DFT results

Cr4GeC2S [P-6m2] by DFT-HSE06 → calculated band gap E_g 0.0 eV
Ga2SeS [P-3m1] by HSE06@PBE → calculated band gap E_g 2.1 eV
HfGe [Fm-3m] by HSE12s → calculated band gap E_g 0.0 eV [lab value: HfGe (Pnma): band gap = 0 eV (metallic, no gap)]
Ra3Al2Ge2 [Immm] by DFT-r2SCAN → calculated band gap E_g 0.0 eV
nickel disulphide (NiS2) [P21/c] by DFT-HSE06 → calculated band gap E_g 1.4 eV [lab value: NiS2 (pyrite, Pa-3): band gap = 0.3 eV]
ZnGa2SnN4 [Pmn21] by DFT-HSE06 → calculated band gap E_g 2.1 eV
BaSrZnAsSb [Pm] by DD-PBE0 → calculated band gap E_g 0.9 eV
titanium(IV) oxide(B) [C2/m], uniaxially strained by +1% along [100] by DFT-HSE06 → calculated band gap E_g 4.4 eV [lab value: TiO2 (TiO2 (B), C2/m): band gap = 3.0 eV (n-type)]
CeNi2Si2 [I4/mmm] by DFT-HSE06 → calculated band gap E_g 0.0 eV [lab value: band gap = 0 eV (a metal, no gap)]
Ca3STe2 [I4/mmm] by DFT-HSE06 → calculated band gap E_g 2.3 eV
Cd3STe2 [Imm2], -3% (001) biaxial strain, out-of-plane dimension fixed by DFT-r2SCAN → calculated band gap E_g 1.1 eV
PtPo7O16 [C2] by DFT-HSE06 → calculated band gap E_g 3.0 eV
Al3Ga4N4P3 [Imm2] by rev-vdW-DF2 → calculated band gap E_g 0.0 eV
C10H16N2O2 [P-1], P = 1 GPa by HISS → calculated band gap E_g 4.5 eV
KAc2NbO6 [C2/m] by DFT-HSE06 → calculated band gap E_g 5.2 eV
Sc8ZrN6 [R-3], P = 3 GPa by DFT-PBEsol → calculated band gap E_g 0.0 eV